Simulation summary

NbCu3S4 (I222) by r2SCAN+rVV10 → enthalpy of formation -0.62 eV atom⁻¹
UB2N (R-3m) by r2SCAN → cell volume per atom 11.0 Å³ per atom
TiSi (Fm-3m) by PBEsol → cell volume per atom 16.0 Å³ per atom
ZnSe, -1% axial strain in the [001] direction by GW (G0W0 from PBE) → calculated minimum direct band gap 2.341 eV [lab value: ZnSe (F-43m): band gap = 2.7 eV (p-type)]
NiMnInAl (P4/mmm), superlattice, 4/4 stacking by PET-OMat-S (machine-learned potential) → enthalpy of formation -0.19 eV atom⁻¹
K2HgO2 (I4/mmm) by PBE → calculated energy band gap 2.16 eV
Rh2ScSi (Fm-3m) by r2SCAN → largest atom-resolved magnetic moment 0.33 Bohr magnetons, μ0M 0.14 T, Fermi-level spin polarization magnitude 32 %, energy of the lowest non-ferromagnetic order relative to the ferromagnetic state 12 meV per magnetic atom
Hf2MnIrH2 (P21/m), no spin by r2SCAN → crystallographic density Dx 13.77 g/cm3, cohesive energy 5.05 eV atom⁻¹, electronic DOS g(EF) 0.471 per eV per atom
Pt2O3F2 (C2/m) by r2SCAN → crystallographic density Dx 9.76 g/cm3, energy above the convex hull of competing phases 36 meV per atom, cohesive energy 3.97 eV atom⁻¹
α-SrGeO3 by r2SCAN → calculated energy band gap 4.13 eV [lab value: band gap = 5.2 eV (optical transmission)]
demicheleite-(I) (BiSI) by r2SCAN → electron effective mass 0.38 m_e
Ta2MgLi2O7 (P-1) by r2SCAN → K0 104 GPa
Sr3RhC3N3 (P63/m) by r2SCAN → cell volume per atom 18.5 Å³ per atom
YRbS2 (R-3m), -3% equibiaxial strain in (0001) by PBEsol → K0 54 GPa
LuSbO4 (I-4m2) by r2SCAN+rVV10 → magnetic moment 0.00 μB per atom
Ni5Na11O16 (Cm) by r2SCAN+U → magnetic moment 0.03 μB per atom